DFT results

tetragonal Sc4SnGe2 (space group I-42d) was studied in r2SCAN meta-GGA, where its average Bader charge of Sc equals 1.49 e, its average Bader charge of Sn equals -1.91 e and its average Bader charge of Ge equals -2.03 e. trigonal SrZn2P2 (space group P-3m1) was studied in HSE06 hybrid DFT, where its computed min. direct gap equals 1.79 eV and its computed band-gap energy (incl. SOC) equals 1.46 eV. When it is measured, the smallest direct gap is 1.89 eV (powder, diffuse reflectance) and the optical gap is 1.7 eV (an indirect gap, at an unstated temperature, from a diffuse-reflectance Tauc plot, on a powder). Within BLYP, a (110)-oriented orthorhombic Ba2AuCu surface (space group Amm2) (9.7 Å thick film) is found to have a density of states within about 0.2 eV of the Fermi energy of 0.684 states/eV per atom. Within r2SCAN+U, Ba2PdPuO6 (space group R-3) is found to have an absolute value of the spin moment μS at the Pu site (SOC included) of 3.23 μB and a total spin moment (SOC included) of 3.82 μB per formula unit. tetragonal BaPt2Si4 (space group I4/mmm) was studied in r2SCAN meta-GGA, where its number of 5p electrons per barium atom in filled states equals 6.0, its mean energy of the filled barium 5p states measured from the Fermi level equals -13.53 eV, its number of 5d electrons per platinum atom in filled states equals 9.0, its mean energy of the filled platinum 5d states measured from the Fermi level equals -4.18 eV, its number of 3p electrons per silicon atom in filled states equals 2.9 and its mean energy of the filled silicon 3p states measured from the Fermi level equals -3.63 eV. Within r2SCAN meta-GGA, trigonal MgGeTeO6 (space group P-31c) (temp. 300 K) is found to have a lattice contribution to the thermal conductivity of 12 W/(m·K), an isotopically pure lattice thermal conductivity of 12 W/(m·K), a polycrystalline lattice thermal conductivity (100 nm grain size) of 7.7 W/(m·K), a lattice thermal diffusivity of 4.4 mm²/s, a CV of 2.69 MJ/(m³ K) and a heat-capacity-weighted anharmonic phonon linewidth as a percentage of frequency of 1.2. W2CuAl5 (space group P4/mmm) was studied in r2SCAN meta-GGA, where its W 5d partial density of states at the Fermi level per eV per W atom equals 0.22, its Cu 3d partial density of states at the Fermi level per eV per Cu atom equals 0.044 and its Al 3p partial density of states at the Fermi level per eV per Al atom equals 0.039. monoclinic Tl2PaSn2S6 (space group C2/m) was studied in r2SCAN+rVV10, where its ε″ (interband, 3 eV) equals 10 and its ε″ (interband, 5 eV) equals 13.